formula & space group & theory & result & lab value \\
\hline
InPaO4 (indium protactinium oxide) & I41/a & r²SCAN & D_calc 8.84 g/cc; energy of cohesion 6.36 eV per atom & - \\
GaNH2 & P3m1 & r2SCAN+D4 & computed band-gap energy 3.97 eV & - \\
L12 LaSn3 & Pm-3m & PBEsol & longitudinal acoustic velocity (polycrystalline average) 3.720 km s⁻¹; shear sound speed (polycrystalline) 2.056 km s⁻¹; elastic Debye temperature θD 228.8 K & Debye temperature 205 K (calorimetric, experimental value quoted from Bucher et al.) \\
BaZnO2 (barium zinc oxide) & I-42d & r²SCAN & D_calc 6.19 g/cc; formation energy with respect to competing phases 92 meV/atom; energy of cohesion 4.47 eV per atom & - \\